DFT results

DFT (r2SCAN) predicts that FeCo4Ge (C2/m) has a gain of a spin spiral over the lowest collinear order of 0.0 meV per magnetic atom, a share of a twist's cost that competing couplings take away of 10 %, an angle from collinear of the spiral's nearest spins that turn of 0.00 ° and a twist of the spin spiral of 0 ° per nm. r²SCAN with hybrid band edges predicts that amorphous La0.6Al0.4O1.29N0.14 on 4H-SiC (remark: a learned potential made the glass) has a hole barrier of 1.19 eV. r²SCAN with spin–orbit coupling gives CrCoNiRh (Pmmm) an orbital moments (spins along a, Co) of 0.081 μB, an orbital moments (spins along a, Ni) of 0.032 μB and an orbital moments (spins along c, Co) of 0.075 μB. DFT (r2SCAN) gives ScTi2Ta (P4/mmm) a volume of 19.5 Å³ per atom. DFT (r2SCAN) predicts that Zr3CAs (Cmcm) has a volume of 17.3 Å³ per atom. DFT (r2SCAN) predicts that the (001) surface of GdAl22O34 (P-1) (ending in GdO2 over 2 Al and, on the other side, ending in 2 Al over 8 O) has a mean surface energy of 0.91 J/m² and a mean tensile surface stress averaged over directions of 0.3 N/m. DFT (r2SCAN) gives Sr2Pd3Ag4 (Fmmm) a nearest neighbours (Pd–Pd) of 2.73 Å, a nearest neighbours (Ag–Ag) of 2.78 Å and a nearest neighbours (Sr–Ag) of 3.23 Å. r²SCAN+rVV10 gives Au(001) bonded to MgCO3(10−14) (calcite type) a spacing of 2.59 Å. DFT (r2SCAN) gives Co2P2O7 (P21/c) a lattice constant a of 4.473 Å, a lattice constant b of 9.838 Å, a lattice constant c of 5.373 Å, a density of 4.135 g/cm³, a mean distance to the nearest neighbour of 1.613 Å and a β of the conventional cell of 97.49 °. Experimentally, it has a = 4.488, b = 9.923, c = 5.339 Å (X-ray diffraction, on the paper's own axes). DFT (r2SCAN) predicts that Ti2Ni3Ir3 (Pmmm) has an electrons per atom (filled shells, Ti 3d) of 2.9, a band centre from the Fermi level (filled shells, Ti 3d) of -2.84 eV, an electrons per atom (filled shells, Ni 3d) of 8.8, a band centre from the Fermi level (filled shells, Ni 3d) of -2.14 eV, an electrons per atom (filled shells, Ir 5d) of 8.0 and a band centre from the Fermi level (filled shells, Ir 5d) of -3.38 eV. r²SCAN+U gives HgNiCoF6 (P-31c) an energy above hull of 26 meV/atom, a density of 6.08 g/cm³ and a formation energy with spin-orbit coupling of -2.065 eV/atom. GW (G0W0@r²SCAN) predicts that TiIrZnAl (F-43m) has a calculated least direct gap of 1.05 eV, a quasiparticle weight at valence top of 0.74, a quasiparticle weight at conduction bottom of 0.74 and a calculated least direct gap with spin-orbit coupling of 0.99 eV.